DFT results

Formula & Space group & System & Functional & Remark & Result & measured \\
\hline
monoclinic Cu$_{7}$Au$_{3}$Ga$_{4}$ & C2/m & - & r2SCAN & - & intensity reflection coefficient at 450 nm 55 %; intensity reflection coefficient at 550 nm 61 %; intensity reflection coefficient at 633 nm 66 %; intensity reflection coefficient at 650 nm 67 % & - \\
Ti$_{2}$PbC MAX phase & - & - & r2SCAN & - & V$_{zz}$(C) 0.15 ×10²¹ V/m²; asymmetry parameter η of the C EFG tensor 0.00 & - \\
IrBi2 & Pnnm & - & r²SCAN+rVV10 & - & interband ε$_{2}$ averaged over 800–2500 nm 19 & - \\
Sr4RhTaO8 & Cmmm & Ta on Rh's site, in the growth that favours it most & r²SCAN with HSE06 band edges & further charges may be stable & formation energy in the +2 charge state with the Fermi level at the valence band maximum -2.38 eV & - \\
rhombohedral InGaO$_{3}$ & R$\bar{3}$ & Sn dopant on an In site & r²SCAN with HSE06 band edges & - & E(0/+1) - E$_{VBM}$ 3.40 eV; E$_{CBM}$ - E(0/+1) 0.02 eV & - \\
Y6C3OS2 & C2/m & - & r2SCAN & - & size of the S NMR quadrupolar coupling C$_{Q}$ 0.814 MHz; highest pure quadrupole resonance frequency of sulfur 0.439 MHz & - \\
cubic Na$_{14}$Ba$_{14}$CaN$_{6}$ & Fm$\bar{3}$m & - & r2SCAN & - & cell volume per atom 41.5 Å³ per atom & - \\
monoclinic BaBi$_{2}$S$_{2}$O$_{4}$ & C2 & - & HISS & - & calculated energy band gap 2.44 eV & - \\
triclinic Ga$_{2}$RuO$_{5}$ & P$\bar{1}$ & - & r2SCAN & - & largest local moment 1.13 Bohr magnetons; magnetic polarization J 0.00 T; E(lowest non-FM order) − E(FM) -24.7 meV per magnetic atom & - \\
rhombohedral LaIr$_{12}$B$_{6}$ & R$\bar{3}$m & - & r2SCAN & - & DOS(E$_{F}$) 0.72 per eV per atom & - \\
rhombohedral strontium hafnate & R$\bar{3}$c & - & r2SCAN & - & cell volume per atom 13.7 Å³ per atom & - \\
Bi12SiO20 & I23 & (310) surface, ending in Bi (out of Bi2O3) over half a plane of O, 3 O, half a plane of O, O, BiO3 (out of Bi2O3) and Bi2O & r2SCAN & - & outward relaxation of surface Bi atoms relative to the slab center -0.07 Å & - \\
tetragonal Ta$_{4}$NbMn$_{5}$ & P4/mmm & - & r2SCAN & - & absorption cross section per unit volume of a small sphere in water from 400 to 700 nm 6.7 μm²/μm³; absorption cross section per unit volume of a small sphere in water from 700 to 1350 nm 1.9 μm²/μm³ & - \\
Na2Ni(SO4)2·4H2O & P21/c & - & r²SCAN+U shifted to the HSE06 gap & - & static index of refraction (electronic only) 1.54; optical permittivity ε$_{opt}$ 2.37; refractive index at 589 nm 1.55; birefringence in the long-wavelength limit 0.012; Δn at 589 nm 0.012; V$_{d}$ 79 & refractive index 1.52 (powder, at 589 nm, middle principal value, grain immersion in white light) \\
monoclinic NaHoCl$_{4}$ & P2/c & - & r²SCAN+rVV10 & - & m$_{h}$ at 20° to [100] 2.3 m0; effective hole mass along a direction tilted 20° from the normal to the a–b plane 10 m0; effective mass of holes in the b direction 18 m0 & - \\
KTbS2 & R-3m & holes & HSE06 & - & peak thermoelectric power factor per relaxation time at 300 K 11 ×10¹⁰ W/(m K² s); peak thermoelectric power factor per relaxation time at 600 K 26 ×10¹⁰ W/(m K² s); peak thermoelectric power factor per relaxation time at 900 K 46 ×10¹⁰ W/(m K² s) & - \\